First-principles data

r²SCAN+rVV10 run on EuMg2Bi2 (space group P-3m1) finished: maximum on-site magnetic moment = 6.95 μB, net magnetization = 0.00 T, energy by which FM order is favored over the best competing order = -1 meV per magnetic atom [observed: saturation moment per atom = 1.36 μB (trigonal CaAl2Si2-type, single crystal, 2 K, SQUID magnetometry)]
r²SCAN+U run on KCrVF6 (space group F-43m) finished: maximum on-site magnetic moment = 2.37 μB, net magnetization = 0.00 T, energy by which FM order is favored over the best competing order = -64.7 meV per magnetic atom
r²SCAN+U run on CsNaFe2O4 (space group R-3) finished: maximum on-site magnetic moment = 3.70 μB, net magnetization = 0.00 T, energy by which FM order is favored over the best competing order = -319 meV per magnetic atom
r²SCAN+rVV10 run on KCoO2 (space group P4/nmm) finished: maximum on-site magnetic moment = 2.58 μB, net magnetization = 0.00 T
DFT-PBE run on Ti2Fe5 (space group P6/mmm) finished: maximum on-site magnetic moment = 2.25 μB, net magnetization = 0.99 T, modulus of the electron spin polarization P(E_F) = 19 %
r²SCAN+rVV10 run on Y3ThIrI5 (space group Cm) finished: maximum on-site magnetic moment = 0.09 μB, net magnetization = 0.03 T, modulus of the electron spin polarization P(E_F) = 3 %
r²SCAN+U+rVV10 run on CaY5CoI10 (space group P1) finished: maximum on-site magnetic moment = 1.34 μB, net magnetization = 0.00 T, energy by which FM order is favored over the best competing order = -3.4 meV per magnetic atom
r²SCAN+rVV10 run on ReCl4 (space group C2) finished: maximum on-site magnetic moment = 1.26 μB, net magnetization = 0.00 T, energy by which FM order is favored over the best competing order = -58 meV per magnetic atom
r²SCAN+U run on NiV2F12 (space group R-3) (remark: the magnetic order is undecided) finished: maximum on-site magnetic moment = 1.76 μB, net magnetization = 0.00 T, energy by which FM order is favored over the best competing order = -0.3 meV per magnetic atom
DFT-r2SCAN run on LiMnAs (space group P4/nmm) finished: maximum on-site magnetic moment = 3.80 μB, net magnetization = 0.00 T [observed: ordered moment = 3.72 μB (tetragonal, antiferromagnetic, for Mn, 1.6 K, neutron powder diffraction)]
DFT-r2SCAN run on MgMnInS4 (space group Imma) finished: maximum on-site magnetic moment = 3.82 μB, net magnetization = 0.32 T, modulus of the electron spin polarization P(E_F) = 100 %, energy by which FM order is favored over the best competing order = 24 meV per magnetic atom
r²SCAN+rVV10 run on K2Mn3S4 (space group Pccm) (remark: the magnetic order is undecided) finished: maximum on-site magnetic moment = 3.87 μB, net magnetization = 0.02 T, modulus of the electron spin polarization P(E_F) = 26 %, energy by which FM order is favored over the best competing order = -277 meV per magnetic atom
DFT-r2SCAN run on CuCrF5 (space group C2/c) finished: maximum on-site magnetic moment = 2.33 μB, net magnetization = 0.00 T, energy by which FM order is favored over the best competing order = -29.6 meV per magnetic atom
DFT-r2SCAN run on GdCo3Al2 (space group P6/mmm) finished: maximum on-site magnetic moment = 7.30 μB, net magnetization = 0.64 T, modulus of the electron spin polarization P(E_F) = 61 %, energy by which FM order is favored over the best competing order = -50.9 meV per magnetic atom
DFT-PBEsol run on CsLaRu2O7 (space group P4/mmm) finished: maximum on-site magnetic moment = 0.98 μB, net magnetization = 0.00 T, modulus of the electron spin polarization P(E_F) = 0.0 %, energy by which FM order is favored over the best competing order = -11 meV per magnetic atom
r²SCAN+rVV10 run on MgMnBr5 (space group P1) finished: maximum on-site magnetic moment = 3.75 μB, net magnetization = 0.00 T, energy by which FM order is favored over the best competing order = -17 meV per magnetic atom
r²SCAN+U run on CoAlVO5 (space group C2/c) finished: maximum on-site magnetic moment = 2.57 μB, net magnetization = 0.00 T, energy by which FM order is favored over the best competing order = -4.7 meV per magnetic atom
r²SCAN+rVV10 run on Na3Fe4O8 (space group P1) finished: maximum on-site magnetic moment = 3.45 μB, net magnetization = 0.06 T, energy by which FM order is favored over the best competing order = -366.9 meV per magnetic atom
DFT-r2SCAN run on GdIr3 (space group R-3m) finished: maximum on-site magnetic moment = 7.06 μB, net magnetization = 1.14 T, modulus of the electron spin polarization P(E_F) = 4 %, energy by which FM order is favored over the best competing order = 6 meV per magnetic atom
DFT-r2SCAN run on CoMnSi2N4 (space group P2221) finished: maximum on-site magnetic moment = 3.71 μB, net magnetization = 0.00 T, energy by which FM order is favored over the best competing order = -295.2 meV per magnetic atom
DFT-r2SCAN run on Tc4Al11 (space group C2/m) finished: maximum on-site magnetic moment = 0.64 μB, net magnetization = 0.00 T, modulus of the electron spin polarization P(E_F) = 0.0 %, energy by which FM order is favored over the best competing order = -9 meV per magnetic atom
r²SCAN+U run on Fe2V2MoO11 (space group P3) finished: maximum on-site magnetic moment = 3.99 μB, net magnetization = 0.00 T, energy by which FM order is favored over the best competing order = -9 meV per magnetic atom
r²SCAN+U run on Na2MnOF4 (space group P4/m) finished: maximum on-site magnetic moment = 2.35 μB, net magnetization = 0.00 T, energy by which FM order is favored over the best competing order = -121 meV per magnetic atom
r²SCAN+rVV10 run on L10 CoPt finished: maximum on-site magnetic moment = 2.19 μB, net magnetization = 1.08 T, modulus of the electron spin polarization P(E_F) = 58 %, energy by which FM order is favored over the best competing order = 24.8 meV per magnetic atom [observed: ordered moment = 1.7 μB (for Co, on a powder), net moment = 1.2 μB/atom]